First-principles data

PdSiSeS2 (C2/m), at 300 K by r2SCAN+rVV10 → κL 14 W/m-K, kL (no isotope scattering) 14 W/m-K, lattice thermal conductivity κL for 100 nm grains 8.0 W/m-K, lattice contribution to the thermal diffusivity 8.2 mm²/s, CV per unit volume 1.66 MJ/(m³ K), mode-heat-capacity-weighted average anharmonic linewidth as a percentage of frequency 0.64
aluminium tantalate (I4₁md), temperature: 300 by Boltzmann equation in r2SCAN → average lattice thermal conductivity at room temperature from the Boltzmann transport equation with r2SCAN 10.86 W/m-K, lowest directional κL at room temperature (r2SCAN, phonon BTE) 10.32 W/m-K, r2SCAN Boltzmann-transport lattice thermal conductivity anisotropy (highest/lowest direction) at room temperature 1.08, average phonon linewidth-to-frequency ratio at room temperature from the Boltzmann transport equation with r2SCAN 1.90 %, r2SCAN BTE coherent share of κ_lat at room temperature 4.00 %; vs lab value: AlTaO4 (C2/m): thermal conductivity 3.9 W/(m K) (polycrystal, 94.5% dense, 298 K, laser flash with DSC heat capacity)
NaAuS4O14 (P21/c) by DFT (r2SCAN) → K/μ 1.77, speed of sound (longitudinal) 3.06 km/s, vt 1.74 km/s, average elastic wave velocity vm 1.93 km/s, Debye temperature θD 234 K, lower limit of lattice thermal conductivity 0.60 W/m-K
SbAsSeS₂ (P2₁) by r2SCAN+D4 → cell volume per atom 26 Å3/atom
In2O(PO4) (P-1), S on O's site, site 2i at 0.26 0.99 0.04, in the growth that favours it most by r2SCAN with HSE06 band edges → defect formation energy at the valence band maximum (q = +2) -0.46 eV, defect formation energy at the valence band maximum (q = +1) 0.26 eV, defect formation energy at the valence band maximum (q = 0) 1.34 eV
SbGaO₂Se (P4mm) by hybrid DFT (HSE06) → optical absorption threshold at 10 per micron 2.968 eV, R(589 nm) 24.25 %, real part of the complex refractive index at 589 nm 2.941, extinction coefficient k at 589 nm 0.000, real part of the complex refractive index at 193 nm 2.038, extinction coefficient k at 193 nm 1.970
C₈H₄Cl₂N₂S₂ (P1̄) by r2SCAN+rVV10 → formation energy per atom 0.1 eV per atom
Ho₃Os (Pnma) by DFT (r2SCAN) → absorptive part of the interband relative permittivity at 0.5 eV 69, absorptive part of the interband relative permittivity at 0.75 eV 48, absorptive part of the interband relative permittivity at 1 eV 37, absorptive part of the interband relative permittivity at 1.25 eV 26, absorptive part of the interband relative permittivity at 1.5 eV 18, absorptive part of the interband relative permittivity at 2 eV 21
CeU₄O₁₀ (R3̄m) by r2SCAN+U → intraband plasma frequency 0.81 eV, Fermi-surface rms average of vF 0.80 ×10⁵ m/s, ρ0 × λ 95.8 ×10⁻¹⁶ Ω m², minimum plasma frequency 0.16 eV, max. plasma freq. 0.99 eV, ρ0λ along the best axis 65.2 ×10⁻¹⁶ Ω m²
Ba₂Mg₆PdZn (Fm3̄m) by DFT (r2SCAN) → cell volume per atom 28 Å3/atom
Hf₂ZrCo₃ (Cmmm) by DFT (r2SCAN) → DOS at the Fermi level 0.43 per eV per atom
Ti₃FeRu₂ (P4/mmm) by DFT (r2SCAN) → bulk modulus 201 GPa
hexagonal Ce₃Al by vdW-DF-cx → magnetic moment 0.3 μB per atom
zinc-blende GaN (F-43m) by HSE06+D3 → calculated smallest valence-to-conduction band separation at the same k-point 3.17 eV, calculated electronic band gap Eg with SOC included 3.16 eV, density ρ 6.25 g/cc, decomposition energy (negative if stable) 10 meV/atom; vs lab value: band gap 3.3 eV (zincblende, 0 K, direct), band gap 3.3 eV (cubic), density 6.095 g/cm³ (zincblende)
AlB2-type ZrB2 (P6/mmm), -0.8% uniaxial strain along [1-100] by hybrid DFT (HSE06) → lowest zone-center optical phonon frequency (negative if imaginary) 468.2 cm^-1
Ba₃MgIr₂O₉ (P3̄m1), at T = 300 K by DFT (r2SCAN) → median mean free path of heat-carrying phonons 48 nm, κ-weighted median phonon speed 2.9 km/s, τ_median of heat-conducting phonons 15 ps
coesite (silicon dioxide), P replacing Si (P_{Si}), site (0.22, 0.41, 0.46), multiplicity 8, Wyckoff letter f by r2SCAN with HSE06 band edges → ZPL (h⁺ capture at q = -1) 5.65 eV, lattice relaxation energy for hole capture by the -1 charge state 3.06 eV, average phonon energy for hole capture in charge state -1 52 meV, classical barrier height Eb for nonradiative h⁺ capture at q = -1 0.55 eV, PL band maximum ħω_max for radiative capture of a VBM hole in charge state -1 2.59 eV, emission bandwidth at room temperature for hole capture by a center of charge -1 1.07 eV
a-Nb₀.₈Si₀.₂O₁.₇₅N₀.₄₄ gate dielectric on 4H-SiC by r2SCAN with hybrid band edges (remark: a learned potential made the glass; this method failed a lab check: barrier for electrons) → conduction-band offset ΔEc (Nb₀.₈Si₀.₂O₁.₇₅N₀.₄₄ minus 4H-SiC) -0.286 eV
Cd₂GeS₄ (I4̄), bands: hse06, direction: fastest, kelvin: 300, field: 20, length: 50 by ensemble Monte Carlo (on r2SCAN's valleys corrected by HSE06) → average electron velocity over the first 50 nm at 20 kV/cm 0.46 10⁷ cm/s, Monte Carlo electron mobility along the field 290 cm2/V·s
YNiGaGe₂ (Cmmm) by DFT (r2SCAN) → interband ε2 averaged over 800–2500 nm 24
Sr₆IrZn (C2/m) by r2SCAN+rVV10 → absorptive part of the interband relative permittivity at 3 eV 3.6, absorptive part of the interband relative permittivity at 5 eV 2.2
Pb4CdS3Se2 (R3m) by MS-B86bl (remark: doubtful) → electron band mass 0.17 m0
CuAlSnSe₄ (I4̄), Al on the Sn site (Al_{Sn}), growth conditions giving the lowest defect formation energy by r2SCAN+rVV10 with HSE06 band edges → midgap formation energy 0.00 eV
strontium orthostannate (Cmce), 3d5/2 core orbital of strontium by hybrid DFT (HSE06) → binding energy relative to the valence band maximum 129.53 eV